formula, symmetry, system, method, remark, cell volume per atom [A^3/atom], experimental value
Ga2Sc2Se3Te3, P2/m, -, HSE06+D3(BJ), -, 25, -
La2Pt4Sb3As, "P-4m2, no. 115", -, r2SCAN meta-GGA, -, 22, -
La10OSe14, I41/acd, -, revPBE, -, 28, "volume 26.70 Å³/atom (293 K, diffraction)"
AgAl3As2Te2, "P-4m2, no. 115", -, r²SCAN+rVV10, -, 26, -
LaAg2AlPb, P4/mmm, -, PET-MAD-S 1.6 (machine-learned potential), -, 24, -
Sr3Zn, "P4/mmm, no. 123", -, r2SCAN meta-GGA, -, 42, -
Ir3Pb4, "R-3m, no. 166", -, DFT (PBEsol), -, 22, -
NaCaAt3, "P63/mmc, no. 194", at a pressure of 3 GPa, rev-vdW-DF2, -, 40, -
Ba3Ge2Si, "Pnma, no. 62", -, r2SCAN meta-GGA, -, 34, -
ordered GaP0.6Sb0.4, "R3m, no. 160", -, DFT (PBEsol), -, 23, -
RbNa2ZrF8, "P2/m, no. 10", -, r2SCAN meta-GGA, -, 17, -
B5PAsSb3, "R3m, no. 160", "(10-10) biaxial strain, ε = +0.75%", DFT (PBEsol), -, 16, -
Al15C8SbS8, "C2, no. 5", -, HSEsol, -, 15, -
"Pb3O4 (lead(II,IV) oxide)", "Pbam, no. 55", "(001) biaxial strain, ε = -1%", r²SCAN+rVV10, -, 16, "unstrained Pb3O4 (P42/mbc): volume 18.20 Å³/atom (293 K, diffraction)"
C12H9NOS2, "P21/c, no. 14", -, rVV10, doubtful: the cell isn't fully relaxed, 11, "volume 11.04 Å³/atom (100 K, diffraction)"
La3AuGe2, "Pnma, no. 62", -, r2SCAN meta-GGA, -, 28, -
CoAuS2, "P63/mmc, no. 194", -, r2SCAN meta-GGA, -, 17, -
Ba2La4S5O3, "Cm, no. 8", -, DFT (PBEsol), -, 26, -
YFe2Al9, "I41/amd, no. 141", -, r2SCAN meta-GGA, -, 16, -
Mg2Rh12P7, P-6, -, r2SCAN meta-GGA, -, 14, -
Zn4P6N12S, "I-43m, no. 217", -, PET-OMat-S (machine-learned potential), -, 12, -
SrCa3Sb4S8F4, "P1, no. 1", -, r²SCAN+rVV10, -, 21, -
Zr2S, P63/mmc, at 7.5 GPa, PET-MAD-S 1.6 (machine-learned potential), -, 19, -
PdIn2SiSe6, "I41/amd, no. 141", -, r²SCAN+rVV10, -, 24, -